Calculated properties

Crystal	Symmetry	Case	Method	Remark	Result	experimental value
Mg3Fe4V6O24 (010)	P-1	outermost layer O (out of FeO3), subsurface FeO2 (out of FeO3) and V	r2SCAN+U	-	surface energy σ 0.64 J m⁻²	-
Cd3Zn2Se3Te2	Cm	-0.75% uniaxial strain along [100]	r²SCAN	-	CBM effective mass 0.10 m0	-
RbNa2AsO4	I-42m	-	HSE	-	theoretical band gap 5.46 eV	-
lead zirconate (PbZrO3)	Ima2	-	r²SCAN	-	frequency of the lowest Γ-point optical mode (negative values denote imaginary frequencies) 28.17 cm^-1	-
FeVSi2O6	C2/c	-	r2SCAN+U	-	shear modulus μ 61 GPa; Young's modulus 154 GPa	-
Nb3TeI7	P63mc	-	r2SCAN+rVV10	-	CBM effective mass 1.40 m0	-
D022 TaNi3	I4/mmm	-1.2% biaxial strain in the (100) plane	r²SCAN	-	unit-cell parameter c 7.325 Å; density ρ 12.47 g/cm³; ⟨dNN⟩ 2.548 Å; shortest Ni–X distance (X in the first shell) 2.548 Å; distance from Ni to its farthest first-shell neighbor 2.587 Å; out-of-plane strain normal to (100) 1.417 %	unstrained TaNi3 (I4/mmm): a = 3.627, c = 7.455 Å (diffraction)
a-SiO2 in contact with SiGe	-	-	dielectric-dependent PBE0	a learned potential made the glass; this method failed its lab check	theoretical dielectric film band gap (Eg) 9.830 eV	-
Hf3TiPo2	Pmma	-	r2SCAN+D4	-	density ρ 10.81 g/cm³; energy relative to the most stable decomposition products 23 meV per atom; total DOS at the Fermi energy 0.49 per eV per atom	-
SrHfO3 (001) with a Co2FeAl (110) overlayer, lattice match 2	-	-	r2SCAN+rVV10 with HSE06 band edges	this method failed a lab check: a barrier's change between two metals on one substrate	electron barrier height 1.82 eV; hole barrier height 3.92 eV	-
MgLi2SiSTe3	Cm	-	GGA-PBEsol	-	mean nearest-neighbour (NN) distance of lithium for a coordination number of 4 2.638 Å	-
Zn2AlCr3Se8	R-3m	-	r²SCAN	-	bulk modulus B0 77 GPa	-